CdPdTi in P4/nmm
functional: r2SCAN
ρλ product along the least favorable axis: 32.8 ×10⁻¹⁶ Ω m²

GaPoBr in Pnnm
functional: HSE06
calculated lowest direct bandgap: 2.05 eV
calculated band gap with SOC: 1.37 eV
calculated smallest direct gap including spin–orbit coupling (SOC): 1.37 eV

In2Zn2CdO6 in R3m, -3% isotropic strain within the (11-20) plane
functional: SevenNet-0 (machine-learned potential)
elastic strain energy: 11.88 meV/atom
average in-plane stress (σ_xx + σ_yy)/2 (tensile > 0): -4.405 GPa

SnGaNi14 in P4/mmm
functional: r2SCAN
net spin magnetisation including spin-orbit coupling: 7.64 μB per formula unit

film of A15 Nb3Te(100) on orthorhombic GeSe(001)
functional: r2SCAN+rVV10
minimum interfacial distance: 2.49 Å
interfacial dipole: -0.504 eV

Ca2AgGaN in P21/m
functional: r2SCAN
ρλ product along the least favorable axis: 49.8 ×10⁻¹⁶ Ω m²

In3Al2P5 in Cm
functional: PBEsol
calculated electronic band gap: 1.28 eV
lab value: In3Al2P5 (alloy, P63mc): band gap 2.23 eV (nanostructure, 300 K, photoluminescence)

paratellurite (tellurium dioxide)
functional: r2SCAN
linear pressure coefficient of E_g: 25.4 meV/GPa
calculated volumetric deformation potential of the energy gap: -1.01 eV
calculated a_V (lowest direct gap): -1.25 eV
modulus of hydrostatic compression: 39.6 GPa
lab value: bulk modulus 46.75 GPa (tetragonal, 298 K, isothermal, Hill average from single-crystal constants, ultrasonic pulse)

Sn2ZnTm in P4/nmm
functional: r2SCAN
principal EFG component V_zz at the Zn site: -1.58 ×10²¹ V/m²
η of the EFG at Zn: 0.00
Zn NQCC (absolute value): 4.65 MHz
maximum zinc nuclear quadrupole resonance (NQR) frequency: 1.40 MHz

Na6Mn3Br14 in P3
functional: r2SCAN+U+rVV10
calculated electronic band gap: 0.58 eV

Ge2W9O27 in Cm
functional: r2SCAN+U
shortest W–O bond length: 1.80 Å
shortest Ge–O bond length: 1.85 Å

Ta6Li5Se12 in P-31m
functional: r2SCAN
bulk elastic modulus: 68 GPa